{"compound": "PdSO4", "space_group": "C2/c", "method": "r2SCAN", "electron mass 5° off the ab-plane normal [m₀]": 3.0, "electron effective mass along b [m₀]": 3.8, "effective mass m_n* for electrons 5° away from the a axis [m₀]": 5.6}
{"compound": "Ca3Tl2Pb", "space_group": "Cmmm", "method": "r2SCAN", "density of states at the Fermi level [per eV per atom]": 0.43}
{"compound": "CrCoSi2", "space_group": "P21", "method": "r2SCAN", "bulk modulus of elasticity [GPa]": 195}
{"compound": "TiZrCu2", "space_group": "P4mm", "method": "HSE06", "bulk elastic modulus [GPa]": 126}
{"compound": "Hf2Ni2AlBi", "space_group": "I-42d", "method": "r2SCAN", "remark": "signs depend on the cell's orientation", "e14 coefficient [C/m²]": -0.07, "e36 coefficient [C/m²]": -0.01}
{"compound": "Ir2ZnGa", "space_group": "P4/mmm", "method": "MACE-MPA-0 (machine-learned potential)", "remark": "without LO-TO splitting", "maximum zone-center phonon frequency (no LO-TO splitting) [cm^-1]": 227}
{"compound": "TiNi6Zn", "space_group": "P4/mmm", "method": "r2SCAN", "interband imaginary permittivity ε″ at 3 eV": 15, "interband imaginary permittivity ε″ at 5 eV": 7.2}
{"compound": "ScZr2N2", "space_group": "Immm", "method": "r2SCAN", "bulk elastic modulus [GPa]": 163}
{"compound": "Ag on InP(001)", "method": "r2SCAN", "specific interfacial energy [J/m²]": 0.76}
{"compound": "Gd3AlC", "space_group": "Pm-3m", "system": "(001) plane strained biaxially by -2.4%", "method": "LDA", "total magnetic moment per atom [μB per atom]": 4.24}
{"compound": "Sc6UO12", "space_group": "R-3", "method": "r2SCAN", "bulk modulus divided by modulus of rigidity": 2.37, "longitudinal wave velocity [km/s]": 7.18, "sound velocity v_T (shear mode) [km/s]": 3.73, "average acoustic velocity [km/s]": 4.17, "Debye temp. [K]": 544, "κ_min [W/m·K]": 1.6}
{"compound": "NiPtS2", "space_group": "C2/m", "method": "r2SCAN+rVV10", "total magnetic moment per atom [μB per atom]": 0.00}
{"compound": "Ca2CoTeO6", "space_group": "P21/c", "method": "r2SCAN+U", "largest atomic magnetic moment [μB]": 2.62, "magnetization [T]": 0.00, "lowest energy among non-FM spin configurations, referenced to FM [meV per magnetic atom]": -7, "expt.": "ordered moment = 2.37 μB (for Co, at 2.2 K, by neutron diffraction, on a powder)"}
{"compound": "SrNbO2N", "space_group": "I4cm", "method": "r2SCAN", "valence-band separation E_v1 − E_v2 [eV]": 0.19}
{"compound": "ZnBeS2", "space_group": "P3m1", "system": "at T = 600 K", "method": "r2SCAN", "heat-carrier mean free path (median) [nm]": 57, "median heat-carrier speed [km/s]": 3.4, "median lifetime of heat-carrying phonons [ps]": 16}
{"compound": "Co4Ga3Pb", "space_group": "R-3m", "method": "MACE-MPA-0 (machine-learned potential)", "C44 [GPa]": 30.20, "VRH Poisson's ratio": 0.350, "isotropic aggregate V_P [km/s]": 4.046, "polycrystalline transverse sound velocity [km/s]": 1.942, "θ_D^el [K]": 270.6}
{"compound": "Tm2CoGe2", "space_group": "C2/m", "method": "r2SCAN", "N_5d(E_F) of Tm in states/(eV·Tm atom)": 0.44, "N_3d(E_F) of Co in states/(eV·Co atom)": 0.88, "N_4s(E_F) of Ge in states/(eV·Ge atom)": 0.012, "N_4p(E_F) of Ge in states/(eV·Ge atom)": 0.19}
{"compound": "C19H16N2O4", "space_group": "P1", "method": "r2SCAN+rVV10", "elastic stiffness C44 [GPa]": 3.9, "elastic stiffness C55 [GPa]": 9.1, "elastic stiffness C66 [GPa]": 5.9, "elastic stiffness C14 [GPa]": 0.7, "elastic stiffness C15 [GPa]": 0.4, "elastic stiffness C16 [GPa]": 0.0}
{"compound": "K2SiAs2", "space_group": "Ibam", "method": "r2SCAN", "max. principal κ_L (300 K, BTE, r2SCAN) [W/m·K]": 2.79, "bulk-normalised phonon thermal conductivity κ_ph/κ_ph,bulk at grain size d = 50 nm and T = 300 K (r2SCAN) [%]": 68.2}
{"compound": "o-HfO2", "space_group": "Pca21", "system": "tantalum-magnesium pair (Ta_Hf–Mg_Hf)", "method": "HSE06", "remark": "some electrons of Mg_Hf–Ta_Hf(-5) may be the host's own; Mg_Hf–Ta_Hf(-5) may not be converged", "metastable (4-/5-) charge transition level above the VBM [eV]": 5.47, "metastable (4-/5-) charge transition level below the CBM [eV]": 0.61}
{"compound": "wolframite-type FeMoO4", "space_group": "P2/c", "system": "(110) surface, 3.6 Å film", "method": "PBEsol", "work function φ [eV]": 5.52}
{"compound": "Sr2Mg4AlSn3", "space_group": "P-4m2", "method": "r2SCAN", "density of states at the Fermi energy including spin-orbit interaction [per eV per atom]": 0.27}
{"compound": "AcVO4", "space_group": "Pna21", "method": "r2SCAN", "total magnetic moment per atom [μB per atom]": 0.00}
{"compound": "BaRh2(SeO3)4", "space_group": "P2/c", "method": "r2SCAN+SOC", "r²SCAN bandgap including SOC [eV]": 1.90}
{"compound": "VNiPt14", "space_group": "P4/mmm", "method": "r2SCAN", "minimum nickel–platinum bond distance d_min [Å]": 2.71, "distance between nearest platinum atoms [Å]": 2.71, "minimum vanadium–platinum bond distance d_min [Å]": 2.71}
{"compound": "Pt3ZnAl2", "space_group": "P4/mmm", "method": "r2SCAN", "main component V_zz of the EFG tensor at Zn [×10²¹ V/m²]": -1.96, "zinc electric field gradient (EFG) asymmetry parameter": 0.00, "size of the Zn NMR quadrupolar coupling C_Q [MHz]": 5.78, "highest ν_NQR(Zn) [MHz]": 1.73, "main component V_zz of the EFG tensor at Al [×10²¹ V/m²]": -0.57, "aluminum electric field gradient (EFG) asymmetry parameter": 0.00}
{"compound": "Ta3O2", "space_group": "Aem2", "method": "r2SCAN+rVV10", "total magnetic moment per atom [μB per atom]": 0.00}
{"compound": "Sr2Ca2As2O", "space_group": "I4/mmm", "method": "r2SCAN+rVV10", "average electron effective mass [m₀]": 0.28}
{"compound": "Pm-3m TbZn(111) on Fddd TiSi2(010)", "method": "r2SCAN+rVV10", "work of separation [J/m²]": 3.48, "shortest nearest-neighbor distance across the interface [Å]": 2.83, "contact potential across the interface [eV]": -2.15}
{"compound": "Rb2TeSe2", "space_group": "Imm2", "method": "r2SCAN+rVV10", "ΔE_hull [meV atom⁻¹]": 20, "crystal binding energy relative to isolated atoms [eV per atom]": 2.89, "crystal density [g/cm³]": 4.57, "formation energy with SOC [eV per atom]": -0.970}
{"compound": "ErCrTeO6", "space_group": "P-31c", "system": "at 600 K", "method": "r2SCAN+U", "heat-carrier mean free path (median) [nm]": 27, "median heat-carrier speed [km/s]": 3.0, "median lifetime of heat-carrying phonons [ps]": 8.6}
{"compound": "Pt4Si", "space_group": "P4/nmm", "system": "(0 0 1) facet, a half layer of Si termination above 2 Pt", "method": "r2SCAN", "average surface energy [J/m²]": 1.84, "directionally averaged mean tensile surface stress f [N/m]": 2.7}